Calculations on hexagonal EuPd5 (P6/mmm, hexagonal) (cell parameters taken from EuNi5) with v2-sregTM yield a total magnetic moment per atom of 1.1 μB/atom.

Calculations on orthorhombic HoAsSe (Pnma, orthorhombic) with DFT (r2SCAN) yield a centroid of the Ho-projected phonon DOS of 107 1/cm, a centroid of the As-projected phonon DOS of 145 1/cm and a centroid of the Se-projected phonon DOS of 156 1/cm.

With hybrid DFT (HSE06), we obtain for Mg3Ni3PdO8 (R-3m) a computed VBM–CBM gap of 3.3 eV.

Calculations on NaO2F2 (C2/m) with AM05 (remark: without LO-TO splitting) yield a maximum zone-center phonon frequency (no LO-TO splitting) of 1596 1/cm.

With DFT (r2SCAN), we obtain for orthorhombic LaNi2Ga5 (Immm, orthorhombic) a resistivity ρ at 300 K of 16 μΩ-cm.

With HSE06 + spin-orbit coupling, we obtain for the interface of Al0.125Ga0.875As with GaAs0.5625P0.4375 on a (001) GaAs substrate a CBO (second layer − the first layer) of 0.183 eV, a VBO (first layer − the second layer) of 0.0495 eV, a computed band gap of the first layer of 1.44 eV and a computed band gap of the second layer of 1.67 eV.

With r2SCAN+rVV10, we obtain for monoclinic CrGeSe3 (P21/m, monoclinic) a band gap pressure coefficient of -19.6 meV/GPa, a computed band gap volume deformation potential of 0.64 eV, a computed volume deformation potential of the minimum direct band gap of 0.95 eV, a volume dependence of the magnetic moment, ∂ln m/∂ln V of 0.30 and a K of 32.8 GPa.

Calculations on LiHBrCl (Cm) with r2SCAN+rVV10 yield a zz component of the Li electric-field-gradient tensor in its principal axis system of 0.052 ×10²¹ V/m², an EFG asymmetry (Li) of 0.81, a magnitude of C_Q(Li) of 0.050 MHz, a highest Li NQR frequency of 0.028 MHz, a zz component of the H electric-field-gradient tensor in its principal axis system of 1.89 ×10²¹ V/m² and an EFG asymmetry (H) of 0.01.

With DFT (r2SCAN), we obtain for tetragonal Cs2NiBrCl5 (I4mm, tetragonal) (+2.4% biaxial strain parallel to (001)) a cell volume per atom of 31 A^3/atom.

With r2SCAN+D3(BJ), we obtain for C4N5Se3 (P-1) (at 4.5 GPa) an electronic density of states near the Fermi level (within about 0.4 eV) of 0.152 states/eV per atom.

Calculations on monoclinic Ba2Cu2Te2S (C2/m, monoclinic) with hybrid DFT (HSE06) yield a computed VBM–CBM gap of 1.6 eV.

Calculations on the V_Cl defect in alpha-CuAlCl4 with r2SCAN with HSE06 band edges yield an unpaired electron count at charge +1 of 0.00, an unpaired electron count at charge 0 of 1 and an unpaired electron count at charge -1 of 0.00.

Calculations on holes in orthorhombic Sr2LaTa3O11 (Immm, orthorhombic) with r2SCAN + spin-orbit coupling yield a S (900 K, doping 1e+18 cm⁻³) of 789 uV/K, a S (900 K, doping 1e+19 cm⁻³) of 591 uV/K, a S (900 K, doping 1e+20 cm⁻³) of 393 uV/K and a S (900 K, doping 1e+21 cm⁻³) of 205 uV/K.

With DFT (PBEsol), we obtain for rhombohedral MgGa2HfO6 (R3, rhombohedral) a median optical transition energy of 9.219 eV.

With r2SCAN+rVV10, we obtain for single-layer MoS2 in contact with TaC (100) an unrelaxed interfacial cleavage energy of 0.825 J m-2, an interfacial spacing of 2.92 Å, a WF of the contact of 3.66 eV and an E_vac(with sheet) − E_vac(without sheet) of 0.774 eV.

Calculations on trigonal Cd3HgZn2Te6 (P3m1, trigonal) with PET-OMat-S (machine-learned potential) yield a stiffness matrix element C44 of 13.37 GPa, a Voigt-Reuss-Hill Poisson ratio ν_VRH of 0.319, a longitudinal wave speed c_L in a polycrystal of 3.104 km s⁻¹, a polycrystalline transverse sound velocity of 1.602 km s⁻¹ and a Debye temperature from elastic wave velocities of 164.6 K.

Calculations on tetragonal FeTe (I-4m2, tetragonal) with r2SCAN+rVV10 yield a cell volume per atom of 28 A^3/atom. As measured, FeTe (P63/mmc) has a volume of 17.67 Å³/atom (diffraction).

Calculations on rhombohedral Ba2Be2UO6 (R-3m, rhombohedral) with r2SCAN+U yield a magnitude of C_Q(Be) of 1.56 MHz, a highest Be NQR frequency of 0.780 MHz, a zz component of the O electric-field-gradient tensor in its principal axis system of 1.37 ×10²¹ V/m², an EFG asymmetry (O) of 0.74, a magnitude of C_Q(O) of 0.846 MHz and a highest O NQR frequency of 0.234 MHz.

Calculations on tetragonal Ba3OsO7 (P4/mbm, tetragonal) with DFT (r2SCAN) yield a cell volume per atom of 16 A^3/atom.

Calculations on the hexagonal CoTe(11-22) surface (P63/mmc, hexagonal) with DFT (r2SCAN) yield a work function of 4.7 eV.

With hybrid DFT (HSE06), we obtain for tetragonal P3Cl14Br (I4/m, tetragonal) (-3% [110] uniaxial strain) (remark: doubtful) a hole eff. mass (directional harmonic avg.) of 5.217 m0.

Calculations on rhombohedral Ba4Ag2In (R-3m, rhombohedral) with DFT (r2SCAN) yield a modulus of rigidity of 10.9 GPa, a Young's modulus of 27.4 GPa, a lateral contraction ratio ν of 0.26, a mass per unit volume of 5.15 g/cm^3, a K of 18.7 GPa and an A_U of 0.22.

Calculations on rhombohedral Nb3MoS8 (R3m, rhombohedral) (+3% biaxial strain parallel to (0001), zero out-of-plane strain) with rVV10 (remark: without LO-TO splitting) yield a maximum zone-center phonon frequency (no LO-TO splitting) of 364 1/cm.

Calculations on TaP (I41md) (+0.8% uniaxial strain along [110]) with DFT-LDA yield a cell volume per atom of 15 A^3/atom.

With DFT (PBEsol), we obtain for Ba2ZrMnO6 (Fm-3m) (remark: not the ground state) a wavenumber of the lowest-lying optical phonon at the Brillouin zone centre (negative if imaginary) of 126.4 1/cm.

Calculations on orthorhombic Ag2O3 (Fdd2, orthorhombic) (-2% biaxial strain parallel to (100)) with hybrid DFT (HSE06) yield a cell volume per atom of 12 A^3/atom. In experiments on unstrained Ag2O3 (Fdd2), the volume is 12.36 Å³/atom (diffraction).

Calculations on monoclinic K2In2GeO6 (C2/m, monoclinic) with hybrid DFT (HSE06) yield a computed direct band gap of 4.05 eV and a computed band gap with SOC of 3.94 eV.

With r2SCAN+rVV10, we obtain for monoclinic CaPb2SnCl8 (P2/m, monoclinic) a conduction-band density-of-states effective mass of 1.6 m0, an electron effective density of states (Nc) at 300 K of 5.2e+19 per cm³, an energy offset of the second conduction band from the first of 0.12 eV, a valence-band hole effective mass of 1.3 m0, a valence band DOS mass of 1.6 m0 and an effective DOS N_v (T = 300 K) of 5e+19 per cm³.

With DFT (r2SCAN), we obtain for hexagonal Sc2SeS (P63/mmc, hexagonal) a DOS at the Fermi level of 0.35 per eV per atom.

Calculations on Co2Sn3 (C2/c) with DFT (r2SCAN) yield a 44 component of the elastic stiffness tensor in Voigt notation of 68.1 GPa, a 55 component of the elastic stiffness tensor in Voigt notation of 85.3 GPa, a 66 component of the elastic stiffness tensor in Voigt notation of 38.1 GPa, a 15 component of the elastic stiffness tensor in Voigt notation of 12.9 GPa, a 25 component of the elastic stiffness tensor in Voigt notation of -4.8 GPa and a 35 component of the elastic stiffness tensor in Voigt notation of 8.9 GPa.

Calculations on Sc5Al4 (P63/mcm) with DFT (r2SCAN) yield a number of 3d electrons per scandium atom in filled states of 1.9, a mean energy of the filled scandium 3d states measured from the Fermi level of -1.39 eV, a number of 3p electrons per aluminum atom in filled states of 2.5 and a mean energy of the filled aluminum 3p states measured from the Fermi level of -2.10 eV.

With DFT (r2SCAN), we obtain for monoclinic La2AgAl2 (C2/m, monoclinic) a number of 5d electrons per lanthanum atom in filled states of 2.2, a mean energy of the filled lanthanum 5d states measured from the Fermi level of -1.61 eV, a number of 4f electrons per lanthanum atom in filled states of 0.1, a mean energy of the filled lanthanum 4f states measured from the Fermi level of -1.11 eV, a number of 4d electrons per silver atom in filled states of 9.7 and a mean energy of the filled silver 4d states measured from the Fermi level of -5.18 eV.